First-principles data

r2SCAN+U predicts that wurtzite CoO (space group P63mc) has a vibrational entropy (50 K) of 3.4 J/(mol K), a vibrational entropy (100 K) of 12.0 J/(mol K), a vibrational entropy (200 K) of 29.2 J/(mol K), a vibrational entropy (298 K) of 43.6 J/(mol K), a vibrational entropy (600 K) of 74.2 J/(mol K) and a vibrational entropy (1000 K) of 98.8 J/(mol K). In the lab, CoO (Fm-3m) shows a standard entropy of 53 J/(mol K) (298.15 K, evaluated compilation). r2SCAN gives Ti (space group P6/mmm) a vibrational entropy (50 K) of 1.4 J/(mol K), a vibrational entropy (100 K) of 7.5 J/(mol K), a vibrational entropy (200 K) of 19.9 J/(mol K), a vibrational entropy (298 K) of 28.8 J/(mol K), a vibrational entropy (600 K) of 45.6 J/(mol K) and a vibrational entropy (1000 K) of 58.2 J/(mol K). Measurements on Ti (hexagonal, P63/mmc) find a standard entropy of 30.7 J/(mol K) (298 K). r2SCAN+rVV10 predicts that AgSH (space group Aem2, no. 39) has a vibrational entropy (50 K) of 21.0 J/(mol K), a vibrational entropy (100 K) of 41.7 J/(mol K), a vibrational entropy (200 K) of 71.1 J/(mol K), a vibrational entropy (298 K) of 92.4 J/(mol K), a vibrational entropy (600 K) of 134.7 J/(mol K) and a vibrational entropy (1000 K) of 168.6 J/(mol K). r2SCAN gives In$_5$S$_5$Br (space group Pmn2$_1$, no. 31) a vibrational entropy (50 K) of 73 J/(mol K), a vibrational entropy (100 K) of 169 J/(mol K), a vibrational entropy (200 K) of 317 J/(mol K), a vibrational entropy (298 K) of 417 J/(mol K), a vibrational entropy (600 K) of 602 J/(mol K) and a vibrational entropy (1000 K) of 740 J/(mol K). r2SCAN predicts that Pr$_3$AsS$_5$Cl$_2$ (space group Cc, no. 9) has a vibrational entropy (50 K) of 42 J/(mol K), a vibrational entropy (100 K) of 126 J/(mol K), a vibrational entropy (200 K) of 268 J/(mol K), a vibrational entropy (298 K) of 366 J/(mol K), a vibrational entropy (600 K) of 550 J/(mol K) and a vibrational entropy (1000 K) of 689 J/(mol K). r2SCAN gives YCrS$_3$ (space group Pnma, no. 62) a vibrational entropy (50 K) of 9.5 J/(mol K), a vibrational entropy (100 K) of 37.0 J/(mol K), a vibrational entropy (200 K) of 93.5 J/(mol K), a vibrational entropy (298 K) of 136.5 J/(mol K), a vibrational entropy (600 K) of 218.5 J/(mol K) and a vibrational entropy (1000 K) of 281.5 J/(mol K). r2SCAN gives BaCl$_2$·H$_2$O (space group Pnma, no. 62) a vibrational entropy (50 K) of 24.0 J/(mol K), a vibrational entropy (100 K) of 64.2 J/(mol K), a vibrational entropy (200 K) of 126.0 J/(mol K), a vibrational entropy (298 K) of 169.2 J/(mol K), a vibrational entropy (600 K) of 252.6 J/(mol K) and a vibrational entropy (1000 K) of 317.4 J/(mol K). As measured, BaCl2·H2O (Pnma) has a standard entropy of 40 cal/(mol K) for BaCl2(H2O)1 (298 K). r2SCAN predicts that PtSnO$_4$ (space group I4$_1$md, no. 109) has a vibrational entropy (50 K) of 5.4 J/(mol K), a vibrational entropy (100 K) of 25.2 J/(mol K), a vibrational entropy (200 K) of 69.0 J/(mol K), a vibrational entropy (298 K) of 107.4 J/(mol K), a vibrational entropy (600 K) of 194.4 J/(mol K) and a vibrational entropy (1000 K) of 265.8 J/(mol K). r2SCAN gives Rb$_2$ZrF$_6$ (space group P$\bar{3}$m1, no. 164) a vibrational entropy (50 K) of 47.7 J/(mol K), a vibrational entropy (100 K) of 122.4 J/(mol K), a vibrational entropy (200 K) of 230.4 J/(mol K), a vibrational entropy (298 K) of 306.0 J/(mol K), a vibrational entropy (600 K) of 452.7 J/(mol K) and a vibrational entropy (1000 K) of 565.2 J/(mol K). r2SCAN+rVV10 gives Ba$_3$OTe$_2$ (space group Pnma, no. 62) a vibrational entropy (50 K) of 51.6 J/(mol K), a vibrational entropy (100 K) of 120.6 J/(mol K), a vibrational entropy (200 K) of 210.0 J/(mol K), a vibrational entropy (298 K) of 266.4 J/(mol K), a vibrational entropy (600 K) of 369.0 J/(mol K) and a vibrational entropy (1000 K) of 445.2 J/(mol K). r2SCAN gives double perovskite Sr$_2$ZnUO$_6$ a vibrational entropy (50 K) of 21 J/(mol K), a vibrational entropy (100 K) of 74 J/(mol K), a vibrational entropy (200 K) of 175 J/(mol K), a vibrational entropy (298 K) of 253 J/(mol K), a vibrational entropy (600 K) of 412 J/(mol K) and a vibrational entropy (1000 K) of 535 J/(mol K). r2SCAN+rVV10 predicts that Mg$_2$P$_2$Se$_6$ (space group C2/m, no. 12) has a vibrational entropy (50 K) of 39 J/(mol K), a vibrational entropy (100 K) of 112 J/(mol K), a vibrational entropy (200 K) of 233 J/(mol K), a vibrational entropy (298 K) of 319 J/(mol K), a vibrational entropy (600 K) of 484 J/(mol K) and a vibrational entropy (1000 K) of 609 J/(mol K).